DFT results

We ran DFT (r2SCAN) on cubic perovskite cesium calcium fluoride and found that its bulk modulus B is 55 GPa. Experimentally, it has a bulk modulus of 50.9 GPa (from measured elastic constants).

When Sc2Mg3AgAu2 [P-4m2, no. 115] is calculated with DFT (r2SCAN), the bulk modulus B is 82 GPa.

When MgTiO2 [P-6m2] is calculated with DFT (r2SCAN), the bulk modulus B is 204 GPa.

We ran r²SCAN+U on BaLaCoNbO6 [P1, no. 1] and found that its bulk modulus B is 148 GPa.